Simulation summary

Q: What does r2SCAN give for Li2UNpN4 (I-4m2, #119)?
A: The electron effective mass in the ab plane is 8.1 m0 and the conduction-band effective mass along c is 11 m0.

Q: What does r2SCAN give for Sc2Ta3Ge4 (100) (P21/c, #14) (remark: on (100), O next to Sc and Ta, H to Ge and Ta)?
A: The DFT-r2SCAN reaction barrier for H2O dissociation from the adsorbed molecular precursor is 0.29 eV and the r²SCAN transition state energy for dissociative chemisorption of H2O is -0.762 eV.

Task: estimate the LDA result for C4H4Cl2HgN2 (C2/c).
Answer: V/N 12 A^3/atom

Q: What does r2SCAN+rVV10 give for Os(0001) bonded to W2C(101)?
A: The work of separation is 4.68 J m-2, the effective work of adhesion min(W_sep, 2γ_metal) is 4.68 J m-2, the contact angle is 73.4 degrees and the equilibrium interface separation d_eq is 2.07 Å.

Task: estimate the r2SCAN result for HfRhPdZn (F-43m).
Answer: DOS at the Fermi level 0.56 per eV per atom

Q: What does r2SCAN give for chalcopyrite magnesium silicon arsenide (I-42d, #122)?
A: The bulk modulus B is 66 GPa.

Q: What does r2SCAN+U give for CaTi2O4 (I41/a)?
A: The magnetization M is 0.0 μ_B/atom.

Q: What does r2SCAN give for Ba2MgAu4In3 (P-4m2, #115)?
A: The mean Bader atomic volume of barium is 27.8 Å^3, the mean Bader atomic volume of magnesium is 8.5 Å^3, the mean Bader atomic volume of gold is 32.3 Å^3 and the mean Bader atomic volume of indium is 22.9 Å^3.

Q: What does r2SCAN give for Sc2GaSi (Amm2, #38)?
A: The CIELAB lightness is 73, the CIELAB a* is -5, the b* coordinate in CIELAB colour space is 2 and the colour coordinate C* (CIELAB) is 5.

Task: estimate the r2SCAN result for AgScCr2O8·2H2O (P-1, #2).
Answer: slope of E_g versus pressure -77.7 meV/GPa, computed V(dE_g/dV) 3.61 eV, computed direct-gap volume deformation potential a_V 3.90 eV and bulk modulus 46.5 GPa

Task: estimate the r2SCAN result for AgGa2ZrO6 (C2/c, #15).
Answer: maximum on-site magnetic moment 0.45 Bohr magnetons, saturation magnetisation μ_0M_s 0.00 T and energetic preference for ferromagnetism over the lowest-lying alternative ordering -2 meV per magnetic atom

Q: What does MACE-MPA-0 (machine-learned potential) give for HfZrIr3Ni3 (Pmm2, #25) (superlattice, 1/1 stacking)?
A: The Hill-averaged shear modulus G_H is 114.8 GPa, the polycrystalline Young's modulus (Hill) is 293.1 GPa, the highest phonon frequency at q = 0 for the cell used in the calculation is 222.9 cm⁻¹, the polycrystalline Poisson's ratio ν (Hill average) is 0.277, the polycrystalline longitudinal sound velocity is 5.056 km s⁻¹ and the transverse wave speed c_T in a polycrystalline solid is 2.810 km s⁻¹.

Q: What does HSEsol give for LiGdHg16Be2Se20 (P-4, #81)?
A: The maximum on-site magnetic moment is 7.01 Bohr magnetons and the saturation magnetisation μ_0M_s is 0.08 T.

Q: What does r2SCAN+U give for KPuTiO6 (P-31c, #163)?
A: The m(Pu) is 1.24 Bohr magnetons and the m(O) is -0.08 Bohr magnetons.

Task: estimate the r2SCAN and PBEsol+U result for AgPd(SO4)2 (C2/m, #12).
Answer: ion-clamped dielectric constant 10.6, ionic contribution to the dielectric constant 4.69, real part of the refractive index 3.26, birefringence 1.918, reflectivity below the band gap 0.282 and electronic dipole polarizability 28.1 Å³ per formula unit

Q: What does HSE06 give for CsRbHCl (R3m, #160)?
A: The computed energy band gap is 4.2 eV.

Experiment gives Re (P63/mmc) a shear modulus of 178 GPa, a Young's modulus of 460 GPa (hcp, 293 K), a Poisson's ratio of 0.26 (hcp), a C11 of 612.6 GPa (single crystal, 298 K, adiabatic), a C12 of 270 GPa (single crystal, 298 K) and a C13 of 207.8 GPa (hexagonal, single crystal, 298 K).
Q: What does PBE0 give for hcp rhenium?
A: The isotropic shear modulus is 200 GPa, the polycrystalline Young's modulus E is 516 GPa, the Poisson's ratio (polycrystalline average) is 0.290, the elastic tensor component C11 is 747 GPa, the elastic tensor component C12 is 278 GPa and the elastic tensor component C13 is 214 GPa.

Q: What does r2SCAN give for Ni6AuZn2 (C2/m, #12)?
A: The shear modulus is 65.6 GPa, the Young's modulus is 176 GPa, the negative ratio of transverse to axial strain is 0.34, the ρ is 10.6 g/cm³, the bulk modulus is 182 GPa and the Ranganathan–Ostoja-Starzewski anisotropy index is 1.2.

Q: What does r2SCAN give for SmNi2As2 (P4/nmm)?
A: The reflectance (λ = 450 nm) is 48 %, the reflectance (λ = 550 nm) is 50 %, the reflectance (λ = 633 nm) is 48 % and the reflectance (λ = 650 nm) is 48 %.

Task: estimate the r2SCAN result for Ta4V3 (P6/mmm, #191).
Answer: ΔE_f 0.0 eV per atom

Task: estimate the r2SCAN result for the (101) surface of MnFeAl4 (P4/mmm) (ending in 2 Al over MnFe).
Answer: mean of the two principal surface stresses (tension positive) 2.5 N/m

Q: What does r2SCAN give for CaBi2Ta2O9 (calcium bismuth tantalate) (C2/m, #12)?
A: The ΔE_f is -2.6 eV per atom.

Task: estimate the r2SCAN+rVV10 result for C8H8Cl2O6 (P21/c, #14).
Answer: B/G 1.72, longitudinal wave speed c_L 4.22 km s⁻¹, v_t 2.42 km s⁻¹, mean acoustic wave velocity 2.69 km s⁻¹, Debye temperature 368 K and minimal lattice thermal conductivity (k_min) 1.1 W m-1 K-1

Task: estimate the r2SCAN result for CsInC4 (P6/mmm, #191).
Answer: magnetization M 0.0 μ_B/atom